First-principles data

Calculations on SnO2-ZnO-GeO2 glass (molar ratio 64:25:11) with r2SCAN+rVV10 (remark: a learned potential made the glass; this method failed its lab check; its conductivities tend to be low) yield a Allen-Feldman thermal conductivity at 300 K of 0.790 W/(m K) and a thermal diffusivity at 300 K of 0.314 mm²/s. With r2SCAN+rVV10, we obtain for LiTl2CuTe2 (Ibam) a hole mass (along c) of 0.34 m_e, a hole mass (along a) of 0.57 m_e and a hole mass (along b) of 2.5 m_e. Calculations on Nb2Co3Rh3 (Pmmm) with r²SCAN yield a plasma frequency of 4.13 eV, a rms Fermi velocity of 4.05 ×10⁵ m/s, a resistivity times mean free path of 13.1 ×10⁻¹⁶ Ω m², a lowest plasma frequency of 3.44 eV, a highest plasma frequency of 4.44 eV and a resistivity times mean free path along best axis of 11.1 ×10⁻¹⁶ Ω m². When Rb4Ge(P2Se6)2 (Pca21) is measured, a = 14.188, b = 7.357, c = 24.291 Å (293 K, diffraction, on the paper's own axes). With MS2, we obtain for Rb4Ge(P2Se6)2 (Pca21) a lattice constant a of 14.658 Å, a lattice constant b of 7.402 Å and a lattice constant c of 24.602 Å. With r²SCAN, we obtain for Sr2RuPd3Ga4 (P-4m2) a formation energy of -0.66 eV/atom. With r2SCAN+U and HSE06, we obtain for CaFeV(P2O7)2 (P1) (remark: signs depend on the cell's orientation) a piezoelectric strain coefficient (d31) of -2.3 pC/N, a piezoelectric strain coefficient (d32) of 2.0 pC/N, a piezoelectric strain coefficient (d33) of -8.6 pC/N, a piezoelectric strain coefficient (d34) of -2.1 pC/N, a piezoelectric strain coefficient (d35) of 6.8 pC/N and a piezoelectric strain coefficient (d36) of -6.5 pC/N. With r2SCAN+DMFT at 600 K with J = 0.44 eV and a fixed double counting, paramagnetic, we obtain for Heusler Co2TiSn (Fm-3m) (j: 0.44, double counting: fixed, bands: r2scan, kelvin: 600) a paramagnet's gap by DMFT of 0.0 eV, a paramagnet's largest lasting local moment along one axis by DMFT of 0.30 μB and a largest instantaneous local moment along one axis by DMFT of 1.52 μB. With r²SCAN, we obtain for V3AlC2 (P63/mmc) a mean on site force constant (V) of 290 N/m, a mean on site force constant (Al) of 121 N/m and a mean on site force constant (C) of 299 N/m.